Within r²SCAN+rVV10, monoclinic Nd$_{2}$BC in C2/m is found to have a B$_{0}$ of 52 GPa.
orthorhombic TlAgZn$_{2}$As$_{2}$S$_{6}$ in I222 was studied in r2SCAN meta-GGA, where its B$_{0}$ equals 37 GPa.
Within r2SCAN meta-GGA, orthorhombic Be$_{4}$SiO$_{3}$N$_{2}$ in Cmc2$_{1}$ is found to have a B$_{0}$ of 222 GPa.
Within r²SCAN+rVV10, Ag2C6H3O4SBr·H2O in P21/c is found to have a B$_{0}$ of 28 GPa.
tetragonal Zn$_{2}$SiTe$_{4}$ in I-4 was studied in r²SCAN+rVV10, where its B$_{0}$ equals 40 GPa.
rhombohedral Sc$_{2}$InAlN$_{4}$ in R-3m was studied in PET-OMAD-S (machine-learned potential), where its B$_{0}$ equals 204 GPa.
Within r2SCAN meta-GGA, orthorhombic Y$_{4}$RhPd$_{3}$ in Pmm2 is found to have a B$_{0}$ of 91 GPa.
tetragonal CsPb$_{2}$Br$_{5}$ in I4/mcm was studied in revPBE, Reuss's bound, as under hydrostatic pressure, where its B$_{0}$ equals 6 GPa. In experiments on it, the bulk modulus is 11.5 GPa (tetragonal layered, high-pressure diffraction).
CoCO3 in R-3c was studied in BLYP, Reuss's bound, as under hydrostatic pressure, where its B$_{0}$ equals 103 GPa. When it is measured, the bulk modulus is 125 GPa.
VFeCo4Ga2 in P4/mmm was studied in r2SCAN meta-GGA, where its B$_{0}$ equals 194 GPa.
Within r²SCAN+rVV10, trigonal KCu$_{3}$O$_{2}$ in P-3m1 is found to have a B$_{0}$ of 23 GPa.
orthorhombic SrCaZnGa in Amm2 was studied in r2SCAN meta-GGA, where its B$_{0}$ equals 31 GPa.
Within DFT (PBE), NbN in Fm-3m is found to have a B$_{0}$ of 310 GPa. Experimentally, it has a bulk modulus of 292 GPa (single crystal, from measured single-crystal elastic constants).
Within r2SCAN meta-GGA, KH2PO3S in Cm is found to have a B$_{0}$ of 26 GPa.
Sr2CaSnO in P4/mmm was studied in r²SCAN+rVV10, where its B$_{0}$ equals 54 GPa.
Within r²SCAN+D3, rock-salt ZrN in Fm-3m is found to have a B$_{0}$ of 271 GPa. As measured, it has a bulk modulus of 248 GPa.